DFT results

Ag1 Cd1 Cu1 Si1 Te4 (space group I-4, No. 82), vacant tellurium site by DD-RSH-CAM (remark: further charges may be stable) -> trap level E_t − E_v (2+/0) 0.07 eV, trap depth E_c − E_t (2+/0) 1.31 eV, trap level E_t − E_v (0/2−) 1.31 eV, trap depth E_c − E_t (0/2−) 0.08 eV
Y2SbTe (space group C2/m) by r2SCAN+D3(BJ)-ATM -> calculated E_g 0.00 eV
O7 P2 Pd1 (space group P21/c, No. 14) by r2SCAN meta-GGA -> hull distance 0.0 meV atom⁻¹, crystal binding energy relative to isolated atoms 4.79 eV per atom, crystal density 3.86 g/cm3
LaCeCuO4 (space group Cmcm) by r2SCAN meta-GGA -> magnetization M 0.08 μ_B/atom
NiPtO4 (space group I41md) by r2SCAN+U -> wavelength of the reflectance dip 520 nm, reflectance at the dip minimum 19 %
Ba6In2OF (space group Fm-3m) by r2SCAN+rVV10 -> average QTAIM charge of Ba 1.08 e, average QTAIM charge of In -2.04 e, average QTAIM charge of O -1.48 e, average QTAIM charge of F -0.90 e
Mg1 Sc2 Se3 (space group Immm, No. 71) by r2SCAN meta-GGA -> average QTAIM charge of Mg 1.69 e, average QTAIM charge of Sc 1.58 e, average QTAIM charge of Se -1.62 e
Mg4Au2Zn (space group R-3m) by r2SCAN meta-GGA -> N(E_F) 0.28 per eV per atom
PbGaO(BO3) (space group Pnma) by r2SCAN meta-GGA -> calculated E_g 3.72 eV
Se3 Ti2 (space group C2/m, No. 12) by r2SCAN meta-GGA -> maximum local spin magnetic moment μ_spin within a sphere 0.71 μ_B
Fe2 O8 Sb2 Sr1 (space group P21/c, No. 14) by r2SCAN+U -> largest local moment 3.45 μ_B, magnetization 0.00 T, energy of the lowest non-ferromagnetic order relative to the ferromagnetic state -5 meV per magnetic atom
Pnma BaSi2O5(100) on Fd-3m Si(111) by r2SCAN+rVV10 with HSE06 band edges -> valence-band offset (film minus the substrate) -0.924 eV, conduction-band offset (film minus the substrate) 4.64 eV
Pnma SrNbO3(010) on Fm-3m Al(100) by r2SCAN+rVV10 -> W_sep 1.93 J/m^2, shortest nearest-neighbour distance across the interface 1.93 Å, contact potential -2.43 eV
Ca2 P2 Sr1 (space group P-3m1, No. 164), phosphorus interstitial by r2SCAN+rVV10 with HSE06 band edges (remark: further charges may be stable) -> trap level E_t − E_v (3+/2+) 0.04 eV, trap depth E_c − E_t (3+/2+) 2.28 eV, trap level E_t − E_v (2+/+) 0.33 eV, trap depth E_c − E_t (2+/+) 1.99 eV, trap level E_t − E_v (+/−) 1.15 eV, trap depth E_c − E_t (+/−) 1.17 eV
Ag1 As1 K2 (space group Cmcm, No. 63) by r2SCAN+rVV10 -> average volume per atom 29.0 Å3/atom; vs measured: Ag1 As1 K2 (C2221): volume = 29.86 Å³/atom (diffraction)
Ba2 In4 Pd1 Pt3 (space group P-4m2, No. 115) by r2SCAN meta-GGA -> unscreened free-carrier plasma energy ħω_p 4.17 eV, lowest unscreened intraband plasma energy over electric-field directions 2.80 eV, lowest volume plasmon energy E_p 10.42 eV, plasmonic figure of merit −ε′/ε″ at 633 nm 0.68, solar energy absorption of an opaque layer 37 %, T_lum (film thickness 10 nm) 37 %
As3 Ge2 Zn1 (space group Cc, No. 9) by r2SCAN meta-GGA -> electric field gradient V_zz at Zn 1.01 ×10²¹ V/m², asymmetry parameter η of the Zn EFG tensor 0.97, Zn quadrupolar coupling magnitude 2.99 MHz, position of the highest-frequency peak in the zinc NQR spectrum 0.794 MHz
In1 Mg5 Sn3 (space group P63/mcm, No. 193) by r2SCAN meta-GGA -> C_abs/V of a small sphere in water (400–700 nm) 7.8 μm²/μm³, C_abs/V of a small sphere in water (700–1350 nm) 2.1 μm²/μm³
Co1 F6 Fe1 Tl1 (space group P-1, No. 2) by r2SCAN+U -> average volume per atom 15.9 Å3/atom
RbBiZn2Br8 (space group R-3) by r2SCAN+rVV10 -> calculated smallest direct gap 3.12 eV, calculated band gap in the presence of spin-orbit coupling 2.08 eV
ordered MgSe0.5S0.5 (space group P-4m2, No. 115) by HSE06 hybrid DFT -> calculated smallest direct gap 3.81 eV, calculated band gap in the presence of spin-orbit coupling 3.70 eV, crystal density 2.71 g/cm3, energy relative to competing phases 22 meV atom⁻¹
Mn1 Mo1 (space group Fd-3m, No. 227), double counting: fixed, bands: r2scan, kelvin: 600 by r2SCAN+DMFT at 600 K with a fixed double counting -> magnetic-ion contribution to the states at the poorer edge of the DMFT gap (0 if there is no gap or a wide band sets it) 0.00 %
ordered Ba0.2Sr0.4Ca0.4F2 (space group I4/mmm, No. 139), at 300 K by r2SCAN meta-GGA -> frequency at 50% cumulative lattice thermal conductivity 69 1/cm, frequency at 90% cumulative lattice thermal conductivity 224 1/cm
La2MnScS6 (space group P21/c) by r2SCAN meta-GGA -> G-modulus 34.8 GPa, Young's modulus of elasticity 90.5 GPa, Poisson ratio 0.30, crystal density 4.31 g/cm3, K 74.9 GPa, universal anisotropy index A^U 0.34